HSE06 run on H2TeO4 [P21/c] finished: calculated direct band gap = 3.69 eV
HSE06 run on tetragonal CaCrO4 [I4_1/a, No. 88] finished: calculated direct band gap = 3.65 eV
HSE06 run on orthorhombic NaLaO(OH)2 [Fmmm, No. 69] finished: calculated direct band gap = 4.61 eV, crystallographic density D_x = 3.77 g/cm^3, signed distance to the hull of all other phases (positive above) = 104 meV atom⁻¹
PBE0 run on tetragonal KBrF4 [I4/mcm, No. 140] finished: calculated direct band gap = 6.09 eV, crystallographic density D_x = 2.94 g/cm^3, signed distance to the hull of all other phases (positive above) = -75 meV atom⁻¹
HSE06 run on rhombohedral K4CdP2 [R-3m, No. 166] finished: calculated direct band gap = 1.62 eV
HSE06 run on trigonal CsNO2 [P3_121, No. 152] finished: calculated direct band gap = 4.45 eV
HSE06 run on trigonal AlSiTe3 [P-31m, No. 162] finished: calculated direct band gap = 1.86 eV
r2SCAN+rVV10 run on trigonal BaGaSiH [P3m1, No. 156] finished: calculated direct band gap = 1.26 eV
HSE06 run on cubic Rb2TcCl6 [Fm-3m, No. 225] finished: calculated direct band gap = 3.31 eV
HSE06 run on triclinic PbAuF8 [P-1, No. 2] finished: calculated direct band gap = 2.40 eV, crystallographic density D_x = 5.56 g/cm^3, signed distance to the hull of all other phases (positive above) = 61 meV atom⁻¹
HSE06 run on rhombohedral LaLuO3 [R3c, No. 161] finished: calculated direct band gap = 5.90 eV, crystallographic density D_x = 7.96 g/cm^3, signed distance to the hull of all other phases (positive above) = 17 meV atom⁻¹; vs measured: LaLuO3 (Pnma): optical gap = 5.6 eV (at an unstated temperature, on a single crystal)
HSE06 run on monoclinic Si7AsH7 [Pm, No. 6] finished: calculated direct band gap = 2.73 eV
HSE06 run on orthorhombic Rb3I2Br [Immm, No. 71] finished: calculated direct band gap = 4.92 eV
r2SCAN+U run on orthorhombic BeVSiO4 [Cmcm, No. 63] finished: calculated direct band gap = 3.19 eV
HSE06 run on Na4Mg4Bi3Sb [P4mm] finished: calculated direct band gap = 1.00 eV
r2SCAN+U run on tetragonal KLiO [P4/nmm, No. 129] finished: calculated direct band gap = 2.49 eV
HSE06 run on KHgF3 [R3c] finished: calculated direct band gap = 2.88 eV
HSE06 run on rhombohedral K2Na2BaSb2 [R3m, No. 160] finished: calculated direct band gap = 1.56 eV
r2SCAN+rVV10 run on tetragonal Na3Mn3SbP2 [P4/nmm, No. 129] finished: calculated direct band gap = 0.92 eV
r2SCAN run on LiSrInN2 [P3m1] finished: calculated direct band gap = 0.53 eV
HSE06 run on monoclinic CsAg3Te2 [C2/m, No. 12] finished: calculated direct band gap = 1.09 eV
HSE06 run on trigonal NaBaLuF6 [P312, No. 149] finished: calculated direct band gap = 8.65 eV
HSE06 run on cubic LaGaO3 finished: calculated direct band gap = 5.00 eV, crystallographic density D_x = 7.34 g/cm^3, signed distance to the hull of all other phases (positive above) = 60 meV atom⁻¹; vs measured: LaGaO3 (Pnma): band gap = 4.4 eV; LaGaO3 (perovskite, Pnma): density = 7.208 g/cm³ (from unit-cell volume)
HSE06 run on monoclinic CsAg3S2 [C2/m, No. 12] finished: calculated direct band gap = 1.32 eV